First-principles data

crystal  space group  system  functional  remark  result  measured
tetragonal Al₇AuCa₂  P4mm  -  r²SCAN  -  N_3d(EF) of Ca in states/(eV·Ca atom) 0.24; N_5d(EF) of Au in states/(eV·Au atom) 0.049; N_3p(EF) of Al in states/(eV·Al atom) 0.20  -
CaAu5  F-43m  -  r²SCAN  -  stiffness coefficient c11 142 GPa; stiffness coefficient c12 99.8 GPa; stiffness coefficient c44 36.4 GPa  -
hexagonal PtTe  P6₃/mmc  -  r²SCAN  -  electronic density of states near the Fermi level (within about 0.4 eV) 0.533 states/eV per atom  -
orthorhombic Sr₂Si₅N₈(0 0 1)  Pmn2₁  -  r²SCAN  may be polar  surface energy σ 2.21 J/m²  -
monoclinic SnGa₄Se₇  Pc  -  r²SCAN and r²SCAN+rVV10  -  ion-clamped dielectric constant 6.81; ε_ionic 8.04; refractive index 2.61; n_max − n_min 0.115; sub-bandgap reflectance 0.199; electronic polarizability volume 49.8 Å³ per formula unit  -
AgTaS3  Cmcm  -  r²SCAN  -  volume 18.6 A^3/atom  volume = 18.39 Å³/atom (diffraction)
amorphous Fe64Hf19B17  -  -  r²SCAN  a learned potential made the glass  harmonic specific heat at 100 K 0.176 J/g·K; harmonic specific heat at 150 K 0.235 J/g·K; harmonic specific heat at 200 K 0.270 J/g·K; harmonic specific heat at 250 K 0.291 J/g·K; harmonic specific heat at 300 K 0.305 J/g·K; harmonic specific heat at 400 K 0.321 J/g·K  -
Ag2ZnSiSe4  I-4  P on Si's site  r²SCAN with HSE06 band edges  -  trap level Et − Ev (+/0) 1.42 eV; trap depth Ec − Et (+/0) 0.56 eV; trap level Et − Ev (0/-) 1.66 eV; trap depth Ec − Et (0/-) 0.31 eV  -